Computed values

## ZrTaNb2 in Fm-3m
PET-OMAD-S (machine-learned potential) results
lowest q = 0 optical phonon frequency ν_opt (minus sign if imaginary): 108.8 1/cm
direction-averaged CLTE at 300 K: 10.83 ppm/K
macroscopic Grüneisen parameter at 300 K: 1.972
molar heat capacity at constant pressure and 300 K: 98.88 J/(mol K)
298.15 K entropy: 168.00 J/(mol K)

## TiAuGa in F-43m
PET-OMAD-S (machine-learned potential) results
lowest q = 0 optical phonon frequency ν_opt (minus sign if imaginary): 185.9 1/cm
direction-averaged CLTE at 300 K: 8.485 ppm/K
macroscopic Grüneisen parameter at 300 K: 1.491
molar heat capacity at constant pressure and 300 K: 71.01 J/(mol K)
298.15 K entropy: 98.52 J/(mol K)

## aluminium arsenate (AlAsO4) in Cmmm
PET-OMAD-S (machine-learned potential) results
lowest q = 0 optical phonon frequency ν_opt (minus sign if imaginary): 142.1 1/cm
direction-averaged CLTE at 300 K: 5.940 ppm/K
macroscopic Grüneisen parameter at 300 K: 1.236
molar heat capacity at constant pressure and 300 K: 100.20 J/(mol K)
298.15 K entropy: 75.78 J/(mol K)

## Mg2Ge in P4/nmm
r2SCAN results
lowest q = 0 optical phonon frequency ν_opt (minus sign if imaginary): 102.6 1/cm
direction-averaged CLTE at 300 K: 21.92 ppm/K
basal-plane linear expansion coefficient α⊥ at 300 K: 27.65 ppm/K
linear thermal expansivity along c at 300 K: 10.45 ppm/K
macroscopic Grüneisen parameter at 300 K: 1.877
molar heat capacity at constant pressure and 300 K: 73.02 J/(mol K)
expt.: Mg2Ge (Fm-3m): linear thermal expansion coefficient = 15 10⁻⁶/K (300 K, quoted from Chung et al.), linear thermal expansion coefficient = 15 10⁻⁶/K (300 K), Grüneisen parameter = 1.38 (high-temperature value, thermal expansion), heat capacity = 16.62 cal/(mol K) (298 K)